Crystal, Symmetry, System, experimental value, Functional, Remark, Result
CoMg14SrO16, Pmmm, -, -, r²SCAN+U, -, Vzz(Sr) -14.2 ×10²¹ V/m²; EFG asymmetry (Sr) 0.06; absolute value of eQV_zz/h at the strontium nucleus 104 MHz; highest Sr NQR frequency 17.4 MHz; Vzz(Co) 10.0 ×10²¹ V/m²; EFG asymmetry (Co) 0.88
GaP, -, -, "C44 70.33 GPa (single crystal, 300 K)", optB86b-vdW, -, single-crystal elastic constant C33 128 GPa; single-crystal elastic constant C44 65.0 GPa; single-crystal elastic constant C66 65.0 GPa
ZnBaOTe, P63mc, -, -, r²SCAN+rVV10, -, vibrational free energy at 50 K 32 meV/atom; vibrational free energy at 100 K 26 meV/atom; vibrational free energy at 200 K 4 meV/atom; vibrational free energy at 298 K -28 meV/atom; vibrational free energy at 600 K -171 meV/atom; vibrational free energy at 1000 K -419 meV/atom
NiNb3, Cmmm, -, -, r2SCAN, -, V/N 16 Å³/atom
Mo3ZrMgO12, Pna21, -, "volume 17.60 Å³/atom (298 K, diffraction)", r2SCAN, -, V/N 18 Å³/atom
Sn5GeSi3C, Cm, -4.5% biaxial strain in the (001) plane, -, HSE12, -, density of electronic states g(E) within roughly 0.2 eV on either side of the Fermi level 0.035 states/eV per atom; ΔE vs. the undeformed cell 44.87 meV/atom; average in-plane stress (tensile positive) -6.748 GPa
wurtzite CdS, P63mc, -, band gap 2.4 eV (295 K), r2SCAN, -, calculated widest band gap in the vicinity of the Fermi level 1.632 eV; calculated ε(lowest unoccupied) − ε(highest occupied) 1.632 eV
Cu4Ni2Sr3P6, Immm, -, -, r2SCAN, -, reflectivity (450 nm) 30 %; reflectivity (550 nm) 37 %; reflectivity (633 nm) 47 %; reflectivity (650 nm) 48 %
LaAs2, P21/c, "tin incorporated on the arsenic sublattice (Sn_{As}), site 4e at 0.28 0.62 0.45, in the growth that favours it most", -, r²SCAN+rVV10 with HSE06 band edges, -, charge-state +1 formation energy (EF at the VB maximum) 1.44 eV; charge-state 0 formation energy (EF at the VB maximum) 1.22 eV; charge-state -1 formation energy (EF at the VB maximum) 1.38 eV
SrTe2, I4/mcm, -, -, r²SCAN+rVV10, -, density of states effective mass for electrons 2.1 m0; electron effective density of states (Nc) at 300 K 7.4e+19 cm^-3; energy separation to the next conduction band 0.52 eV; hole effective mass 0.37 m0; density of states effective mass of holes 0.47 m0; valence-band effective DOS at 300 K 8.1e+18 cm^-3
RhZr3S, Cmcm, -, -, r2SCAN, -, Vzz(Rh) 12.3 ×10²¹ V/m²; EFG asymmetry (Rh) 0.76; Vzz(S) 0.90 ×10²¹ V/m²; EFG asymmetry (S) 0.37; absolute value of eQV_zz/h at the sulfur nucleus 1.52 MHz; highest S NQR frequency 0.775 MHz
Mg4YSr3, P4/mmm, -, -, r2SCAN, -, λ_dip (reflectance) 600 nm; reflectance at the dip 50 %
CuHgSeBr, Pmma, "Li on Hg's site, site 2f at 0.25 0.5 0.72, in equilibrium with the phases into which the crystal would decompose", -, r²SCAN+rVV10 with HSE06 band edges, further charges may be stable, formation energy (EF = Eg/2) 0.80 eV
Nb5Si2As, I4/mcm, (111) surface, -, r2SCAN, -, vacuum work function 4.0 eV
In2MoTi3, Cmmm, -, -, r2SCAN, -, Vzz(Mo) 4.58 ×10²¹ V/m²; EFG asymmetry (Mo) 0.67; absolute value of eQV_zz/h at the molybdenum nucleus 2.44 MHz; highest Mo NQR frequency 0.681 MHz
CuSbOS, Pbcm, -, -, r2SCAN, -, electron effective mass along the a axis 0.54 m0; electron effective mass along c 0.62 m0; electron effective mass me* along the b direction 0.89 m0